Ca4In2N (Cmmm, orthorhombic)
functional: PBEsol with the coupling to phonons
γ: 7.25 mJ/(mol K²)

Na5InO4 (Pmmn)
functional: HSE06 hybrid DFT
calculated minimum direct band gap: 3.31 eV

K3Mo2Cl9 (R3, rhombohedral)
functional: r2SCAN+U
D_calc: 2.68 g/cm3
energy above the convex hull of competing phases: 22 meV/atom

ScTcSi (Pnma), (101) surface
functional: PET-MAD, on structures that it relaxed and DFT didn't
remark: on (101), nearest to Tc
energy barrier for N2(ads) dissociation from a machine learning force field (MLFF), with structures optimised by the same model: 1.23 eV
machine-learned force field (MLFF) energy of side-by-side N2 dissociation products at MLFF-optimized geometries: -4.17 eV

NaPbF3 (P6_3, hexagonal)
functional: HSE06+D3
magnetization M: 0.00 μ_B/atom

SrMg2Pd (Cmcm)
functional: r2SCAN, from the optical spectrum
Drude plasma energy ħω_p: 4.53 eV

Ni2Ga3 (P-3m1, trigonal), +1% equibiaxial strain in (0001)
functional: r2SCAN meta-GGA
V/N: 13.8 Å^3/atom
expt.: unstrained Ni2Ga3 (P-3m1): volume = 13.89 Å³/atom (diffraction)

β-TiFeH (Pmma), double counting: fixed, kelvin: 600
functional: PBEsol+DMFT at 600 K with a fixed double counting
smaller of the magnetic-ion shares of the valence and conduction band edge states in DMFT, taken as 0 when no gap exists or a wide band sets it: 0.0 %

LuYS3 (Cmcm, orthorhombic)
functional: r2SCAN meta-GGA
calculated Kane parameter E_p for the transition across the lowest direct bandgap: 0.00 eV

CuI with 10^15.1 zinc dopant atoms per cubic centimetre, synthesized at 350 °C with the anion share set to 0.9
functional: HSE (33% exact exchange) with PBEsol spin-orbit shift
acceptor ionization energy E_A: 0.150 eV

CdZn2O3 (I-4m2)
functional: PBE+D4
V/N: 13.5 Å^3/atom

KRu2As2 (I4/mmm, tetragonal)
functional: r2SCAN meta-GGA
compression modulus: 45 GPa

LaNi2B2C (I4/mmm, tetragonal)
functional: r2SCAN meta-GGA
near-Fermi-level density of states (DOS, window half-width ≈ 0.2 eV): 0.359 states/eV per atom
Drude plasma energy ħω_p averaged over directions: 4.577 eV
ħω_p,ab: 4.921 eV
intraband plasma energy for polarisation parallel to the c axis: 3.796 eV
direction-averaged ρλ: 12.35 10⁻¹⁶ Ω m²
ρλ figure of merit for basal-plane transport: 10.30 10⁻¹⁶ Ω m²

InSb3Se6, two-dimensional structure
functional: PBEsol+D3(BJ)
remark: doubtful
IP: 5.25 eV

LiCoSi2O6 (P1)
functional: r2SCAN+U
formation energy from the elements: -2.50 eV atom⁻¹

Ho3Os4Ge13 (Pm-3n, cubic)
functional: r2SCAN meta-GGA
D_calc: 9.98 g/cm3
energy above the convex hull of competing phases: 30 meV/atom
density of states at the Fermi energy: 0.33 per eV per atom